According to DFT (r2SCAN), H2Sm (space group Fm-3m) has a wavelength (dip in reflectance) of 750 nm and a reflectance (dip in reflectance) of 1 %.
According to r2SCAN+U+rVV10, Br6CrIn2Sn (space group P-1) has an electrons per atom (filled shells, In 5s) of 1.9, a band centre from the valence band top (filled shells, In 5s) of -2.52 eV, an electrons per atom (filled shells, In 5p) of 0.8, an electrons per atom (filled shells, Cr 3d) of 4.7, a band centre from the valence band top (filled shells, Cr 3d) of -1.72 eV and an electrons per atom (filled shells, Sn 5s) of 1.9.
According to r2SCAN+U+rVV10, Br9Cr2Cs3 (space group P6_3/mmc) (at 300 K) has a frequency below which heat is carried in 100 nm grains (50%) of 26 cm-1 and a frequency below which heat is carried in 100 nm grains (90%) of 56 cm-1.
According to r2SCAN+rVV10, Dy2O13Te5 (space group P-1) has a volume of 15.0 Å³/atom. Measurements on Dy2O13Te5 (P-1) find a volume of 15.40 Å³/atom (diffraction).
According to DFT (r2SCAN), AgAl5LaNi (space group Imm2) has a nearest neighbours (Ni–Al) of 2.29 Å, a nearest neighbours (Ag–Al) of 2.49 Å and a nearest neighbours (La–Ni) of 3.20 Å.
At the r2SCAN+rVV10 level, CdMg2S4Zn (space group I-42m) shows a net moment of 0.00 μB/atom.
At the r2SCAN+U level, NaNi4O12P3 (space group Pnnm) shows an electron density of states mass of 4.9 m_e, an effective density of conduction states at 300 K of 2.7e+20 per cm³, a distance to the next conduction band of its spin of 0.00 eV, a distance to the conduction bottom of the other spin of 0.37 eV, a hole mass of 2.6 m_e and a hole density of states mass of 3.6 m_e.
At the hybrid DFT (HSE06) level, interstitial O (O_i) in AlGaO3 (space group R32) shows a zero phonon line (electron capture at charge +1) of 4.69 eV, a relaxation energy (electron capture at charge +1) of 1.71 eV, an emission peak if radiative (electron capture at charge +1) of 2.99 eV and an emission width at 300 K (electron capture at charge +1) of 0.91 eV.
According to r2SCAN+rVV10, a Pm-3m YPd3(111)/P-3m1 SrMg2N2(0001) stack has a shortest distance across of 2.35 Å and an interface dipole of 1.38 eV.
At the r2SCAN+rVV10 level, CsS3SiTl (space group P-1) shows a field gradient Vzz (Si) of 2.77 ×10²¹ V/m² and a field gradient's asymmetry (Si) of 0.91.
At the DFT (r2SCAN) level, Ge3O12W2 (space group R-3c) shows a net moment of 0.00 μB/atom.
According to hybrid DFT (HSE06), AgF4KRb (space group Cmcm) has a sizes of the largest moments within atomic spheres (Ag) of 0.62 μB and a sizes of the largest moments within atomic spheres (F) of 0.12 μB.
At the r2SCAN+rVV10 shifted to the HSE06 gap level, PbC12N4H10Cl2 (space group P-1) shows an onset of direct absorption at 1 per μm of 2.95 eV, a theoretical onset above band gap of 0.14 eV, an onset of direct absorption at 10 per μm of 3.63 eV, a direct absorption at 589 nm of 0.00 per μm and an efficiency of an ideal solar cell 0.5 μm thick by direct absorption of 4.8 %.
According to r2SCAN+rVV10, C24H37AuCl4O10 (space group P-1) has an electron mass (at 5° from a) of 0.41 m_e and an electron mass (at 7° from the normal to the ac plane) of 1.4 m_e.
At the r2SCAN+rVV10 level, P6Sb4Se18(001) surface (space group P2_1/c) (terminated by Se over Se, from the bulk band edges) shows a surface electron affinity of 4.16 eV.
According to r2SCAN+rVV10, Ag2Cl6Ru (space group P-1) has a volume of 22.0 Å³/atom.
According to DFT (r2SCAN), K3Na2HgF9 (space group P-3m1) has a field gradient Vzz (Na) of 0.197 ×10²¹ V/m², a field gradient's asymmetry (Na) of 0.00, a quadrupole coupling size (Na) of 0.495 MHz and a highest NQR line (Na) of 0.248 MHz.
According to r2SCAN+U+rVV10, Cl4MnRbTl (space group P2_1/m) has a field gradient Vzz (Mn) of -1.68 ×10²¹ V/m², a field gradient's asymmetry (Mn) of 0.18, a quadrupole coupling size (Mn) of 13.4 MHz and a highest NQR line (Mn) of 3.99 MHz.
At the r2SCAN+rVV10 level, Co2TaTe2 (space group Pnma) shows an elastic constant (C44) of 69.2 GPa, an elastic constant (C55) of 13.1 GPa and an elastic constant (C66) of 6.8 GPa.
At the r2SCAN+rVV10 level, monolayer WS2 on Ga(010) shows a unrelaxed work of separation of 0.353 J/m², a spacing of 3.10 Å and a work function of the contact of 4.80 eV.
At the r2SCAN+U+rVV10 level, Rb2WBr4F2 (space group C2/m) shows a field gradient Vzz (Br) of 28.4 ×10²¹ V/m², a field gradient's asymmetry (Br) of 0.09, a quadrupole coupling size (Br) of 212 MHz, a highest NQR line (Br) of 106 MHz, a field gradient Vzz (F) of 7.59 ×10²¹ V/m² and a field gradient's asymmetry (F) of 0.82.
According to DFT (r2SCAN), CuIr4Li3Si4Ti4 (space group P-43m) has a volume of 13.2 Å³/atom.
According to hybrid DFT (HSE06), AuCs2F6K (space group Fm-3m) (on the lattice of Cs2KCuF6) (remark: doubtful: a missing or small moment may come from starting with too little spin, or none) has a lowest optical phonon at the zone centre (negative if imaginary) of -2342 cm⁻¹.
According to DFT (r2SCAN), AlGd3MnS7 (space group P6_3) has a vibrational free energy (50 K) of 37 meV/atom, a vibrational free energy (100 K) of 34 meV/atom, a vibrational free energy (200 K) of 17 meV/atom, a vibrational free energy (298 K) of -9 meV/atom, a vibrational free energy (600 K) of -133 meV/atom and a vibrational free energy (1000 K) of -357 meV/atom.
According to r2SCAN+rVV10, Ba2BeO4Sr (space group C2/c) has a shear modulus of 36 GPa and a Young's modulus of 94 GPa.
At the hybrid DFT (HSE06) level, a C atom occupying a N lattice site (CN) in Al2GaN3 (space group Cc) (site 4a at 0.37 0.41 0.12) shows a transition level below conduction band (+3/+1) of 4.56 eV, a transition level above valence band (+1/0) of 0.57 eV, a transition level below conduction band (+1/0) of 4.00 eV, a transition level above valence band (0/-1) of 1.56 eV and a transition level below conduction band (0/-1) of 3.01 eV.
At the DFT (r2SCAN) level, InYbZn (space group P6_3/mmc) (remark: metallic, and in good metals electrons carry most of the heat) shows a bulk over shear modulus of 1.42, a longitudinal sound speed of 3.48 km/s, a transverse sound speed of 2.10 km/s, a mean sound speed of 2.32 km/s, a Debye temperature of 244 K and a minimum lattice thermal conductivity of 0.53 W/(m K).
At the DFT (r2SCAN) level, Ga2Ho (space group P6/mmm) shows a states at the Fermi level of 0.35 per eV per atom.
According to DFT (r2SCAN), FeLaRhSi2 (space group I-4m2) has a Curie Weiss temperature of -940 K.
At the DFT (r2SCAN) level, Ca3PdSr (space group Amm2) shows a resistivity times mean free path along worst axis of 32.9 ×10⁻¹⁶ Ω m².
At the DFT (r2SCAN) level, NaCl-type HK shows a lattice thermal conductivity in its best direction at 300 K by the Boltzmann equation in r2SCAN of 7.88 W/(m K).
At the DD-RSH-CAM level, a Mg atom occupying a Ga lattice site (MgGa) in beta-Ga2O3 (site 4i at 0.34 0 0.19) (remark: further charges may be stable) shows a zero phonon line (electron capture at charge 0) of 3.53 eV, a relaxation energy (electron capture at charge 0) of 1.52 eV, a mean phonon energy (electron capture at charge 0) of 53 meV, a lower bound on the Huang Rhys factor (electron capture at charge 0) of 28.9, a classical barrier to nonradiative capture (electron capture at charge 0) of 0.66 eV and an emission peak if radiative (electron capture at charge 0) of 2.01 eV.